In2GaAlSe6 [C2/c]
functional: r2SCAN+rVV10
cell volume per atom: 26 Å3/atom

K2Fe(CO3)(PO4) [P21/m]
functional: r2SCAN+U
cell volume per atom: 15 Å3/atom

H2MnO2 [C2/m]
functional: rev-vdW-DF2
cell volume per atom: 9 Å3/atom
experiment: H2MnO2 (P-3m1): volume 8.20 Å³/atom (300 K, diffraction)

Al6C3Te2S [C2]
functional: PET-OMat-S (machine-learned potential)
cell volume per atom: 18 Å3/atom

Zr3S3Se2Te [P3m1]
functional: r2SCAN+rVV10
cell volume per atom: 25 Å3/atom

GaB3Sb3As [Pmm2]
functional: HSE06
cell volume per atom: 19 Å3/atom

CoTa2S5 [Cmcm]
functional: r2SCAN+rVV10
cell volume per atom: 20 Å3/atom

LaIr [P63/mmc]
functional: optB86b-vdW
cell volume per atom: 25 Å3/atom

SrZnGa4 [P6/mmm]
functional: PBEsol
cell volume per atom: 20 Å3/atom

SrCaAgGe [F-43m]
functional: r2SCAN
cell volume per atom: 26 Å3/atom

Sn2P2Se6 [P21/c]
functional: r2SCAN+rVV10
cell volume per atom: 26 Å3/atom
experiment: volume 25.23 Å³/atom (diffraction)

LiAc2NbO6 [P21/c]
functional: r2SCAN
cell volume per atom: 13 Å3/atom

Ge4S2SeTe [Cm]
functional: PET-OMAD-S (machine-learned potential)
cell volume per atom: 22 Å3/atom

tetragonal PbTiO3, under biaxial strain of +3% in the (100) plane
functional: r2SCAN
cell volume per atom: 14 Å3/atom
experiment: unstrained PbTiO3 (P4mm): volume 12.67 Å³/atom (158 K, diffraction)

Cs2TlVSe4 [I-42m]
functional: LDA
cell volume per atom: 32 Å3/atom

MgHfPt4Zn2 [P4/mmm]
functional: r2SCAN
cell volume per atom: 16 Å3/atom

KHg2InSe4 [I222]
functional: PBEsol
cell volume per atom: 30 Å3/atom

RbPtO6I [P312], -1.6% biaxial strain in the (11-20) plane
functional: PET-OMat-S (machine-learned potential)
cell volume per atom: 17 Å3/atom

TaFeB3 [Cmcm]
functional: r2SCAN
cell volume per atom: 9 Å3/atom

Ti2V4O9 [P-3c1]
functional: r2SCAN+U
cell volume per atom: 10 Å3/atom

Ge6Si11 [R-3m]
functional: HSE06
cell volume per atom: 24 Å3/atom

B2 VRu [Pm-3m], uniaxially strained by +4.5% along [111]
functional: HISS
cell volume per atom: 13 Å3/atom
experiment: unstrained VRu (Pm-3m): volume 13.37 Å³/atom (diffraction)

Gd4ReBr4 [P4/ncc]
functional: r2SCAN+rVV10
cell volume per atom: 29 Å3/atom

Cd3Zn2Se2Te3 [R3m]
functional: PET-OMAD-S (machine-learned potential)
cell volume per atom: 29 Å3/atom

LaMg6In6 [Immm]
functional: r2SCAN
cell volume per atom: 24 Å3/atom

Ca3Y [Pm-3m]
functional: PET-MAD-S 1.6 (machine-learned potential)
cell volume per atom: 40 Å3/atom

RbCeTe2 [R-3m]
functional: r2SCAN+rVV10
cell volume per atom: 40 Å3/atom
experiment: volume 39.57 Å³/atom (diffraction)

ZrPdCuAl [F-43m]
functional: r2SCAN
cell volume per atom: 16 Å3/atom

Ca2CrO4 [Pna21]
functional: r2SCAN+U
cell volume per atom: 13 Å3/atom

ZrNbCu2Ge4 [P4mm]
functional: r2SCAN
cell volume per atom: 16 Å3/atom

In2Al2AsSb3 [P-4m2]
functional: r2SCAN
cell volume per atom: 30 Å3/atom

Ti4VN5 [I4/m]
functional: r2SCAN
cell volume per atom: 9 Å3/atom